Simulation summary

Compound, Space group, System, observed, Functional, Remark, Result
hexagonal CuGdSi, P63/mmc, -, -, r²SCAN, -, density 7.20 g/cm³
SiClF3, Cmc21, (131) surface, -, r²SCAN+rVV10, -, surface energy 0.11 J/m2
monoclinic NpPtPb2O6, C2/m, -, -, r²SCAN shifted to the HSE06 gap, -, refractive index at 589 nm (at 46° from c) 2.77; refractive index at 589 nm (along b) 2.84; refractive index at 589 nm (at 29° from a) 2.91
Y6Co2Rh, C2/m, -, -, r²SCAN, -, formation energy -0.22 eV/atom
triclinic As2Te2S, P-1, T = 600 K, -, r²SCAN+rVV10, -, cubic forces at classical thermal displacements percent of harmonic 27; four phonon percent of heat carrying phonons scattering 19; tunnelling percent of conductivity 18
trigonal CaGe2, P-3m1, -, -, r²SCAN, -, shear modulus 42.4 GPa; Young's modulus 102 GPa; Poisson ratio 0.20; density 4.34 g/cm³; hydrostatic bulk modulus 56.9 GPa; universal anisotropy index 0.12
orthorhombic TiO(SO4)·H2O, P212121, -, density 2.71 g/cm³ (orthorhombic), r²SCAN, -, energy above hull 0.0 meV/atom; cohesive energy 4.82 eV/atom; density 2.73 g/cm³
trigonal RhSCl, P3m1, -, -, r²SCAN+rVV10, -, electron mass (in the ab plane) 1.4 m_e; electron mass (along c) 1.4 m_e
cotunnite-type BaBr2, -, -, volume 33.90 Å³/atom (diffraction), optB88-vdW, -, volume 33.9 Å³/atom
tetragonal Bi2NiTi4, I4/mcm, -, -, r²SCAN, -, states at Fermi level with spin-orbit coupling 0.42 per eV per atom
"Si/Sn0.03125Ge0.96875 interface, coherently strained to (001)-oriented Si0.96Ge0.04", -, -, -, HSE06 + SOC, -, electron barrier from the first layer into the second 0.400 eV; hole barrier from the first layer into the second -1.11 eV; computed first layer's gap 1.10 eV; computed second layer's gap 0.388 eV
C7H6ClNS, P-1, -, -, r²SCAN+rVV10, -, energy above hull 245 meV/atom; cohesive energy 4.88 eV/atom; density 1.62 g/cm³
cubic Co4AgSe8, F-43m, -, -, r²SCAN, -, states at the Fermi level 0.65 per eV per atom
tetragonal InCoLa2, P4/mmm, -, -, r²SCAN, -, resistivity times mean free path along worst axis 24.6 ×10⁻¹⁶ Ω m²; spin polarisation of current 24 %
tetragonal AuNiFe2, P4/mmm, -, -, r²SCAN, -, elastic constant (C11) 239 GPa; elastic constant (C12) 173 GPa; elastic constant (C13) 125 GPa; elastic constant (C33) 289 GPa; elastic constant (C44) 96.8 GPa; elastic constant (C66) 146 GPa
tetragonal Zn2CdMgTe4, P-4m2, -, -, GGA-PBEsol, -, volume 30.8 Å³/atom
rhombohedral Ga5In2P7, R3m, -, -, r²SCAN, without LO-TO splitting, highest zone-center phonon frequency 387 cm-1
cubic Zn2CuMn, Fm-3m, -, -, r²SCAN, -, site moments (Mn) 3.77 μB; site moments (Zn) -0.03 μB
tetragonal MoNbTa, I4mm, -, -, r²SCAN, -, colour CIELAB (L*) 80; colour CIELAB (a*) 2; colour CIELAB (b*) 0.00; colour CIELAB (C*) 2
tetragonal Mn4ZrCaSi4, P4/mmm, -, -, r²SCAN, -, field gradient Vzz (Ca) -1.80 ×10²¹ V/m²; field gradient's asymmetry (Ca) 0.00; quadrupole coupling size (Ca) 1.78 MHz; highest NQR line (Ca) 0.381 MHz; field gradient Vzz (Zr) -4.29 ×10²¹ V/m²; field gradient's asymmetry (Zr) 0.00
tetragonal AlInMgTe4, I-4, "Cr substitutional on Mg, optimal growth conditions for forming the defect", -, r²SCAN+rVV10 with HSE06 band edges, -, formation energy with Fermi level at valence band top (charge +3) 1.02 eV; formation energy with Fermi level at valence band top (charge +2) 0.33 eV; formation energy with Fermi level at valence band top (charge +1) 0.29 eV; formation energy with Fermi level at valence band top (charge 0) 0.79 eV; formation energy with Fermi level at valence band top (charge -1) 2.21 eV
orthorhombic ZnCoY, Amm2, -, -, r²SCAN, -, mean Bader basin volume (Y) 15.7 Å³; mean Bader basin volume (Co) 20.0 Å³; mean Bader basin volume (Zn) 18.6 Å³
orthorhombic Re2NdGe2, Imma, -, -, r²SCAN, -, volume 19.0 Å³/atom
monoclinic RuYO4, P21/c, "(001) face, O termination above Y, from the bulk band edges", -, r²SCAN, -, surface electron affinity 4.47 eV
cubic Ra3AsBr3, Pm-3m, -, -, r²SCAN + SOC, -, valence split off energy 0.008 eV; valence spin splitting 0.00 meV; valence spin splitting coefficient α 0.00 eV Å; conduction spin splitting 0.00 meV; conduction spin splitting coefficient α 0.00 eV Å
CaCuO2, P4/mmm, "+3% biaxial strain in the (100) plane, other dimensions held", -, SOGGA, -, lowest optical phonon at the zone centre (negative if imaginary) 54.25 cm⁻¹
"Ag (111)/K2Pt (110) stack, lattice match 2", -, -, -, r²SCAN+rVV10 with HSE06 band edges, this method failed a lab check: a barrier's change between two metals on one substrate, electron barrier 0.561 eV; hole barrier 1.26 eV
tetragonal ZnPdPtSc, I-4m2, -, -, revTPSS, doubtful: it includes the strain energy of another functional's geometry, formation energy -0.88 eV/atom
triclinic CuGd3O6, P-1, -, -, r²SCAN+U, -, net magnetic moment 0.00 μB/atom
orthorhombic SnSiO4, Cmmm, strained +1.5% in shear between [001] and [010], -, r²SCAN, -, lowest optical phonon at the zone centre (negative if imaginary) 149.5 cm⁻¹; mean lattice thermal conductivity at 300 K 29.47 W/(m K); mean lattice thermal conductivity at 300 K with a single isotope of each element 30.65 W/(m K)
cubic GaN (110)/Dy2O3 (110) interface, -, -, -, r²SCAN+rVV10, -, work of separation 1.69 J/m²; shortest distance across 1.86 Å; interface dipole 2.30 eV
La2MnCdAs2O2, P-4m2, -, -, r²SCAN, -, distance to the next valence band of its spin 0.00 eV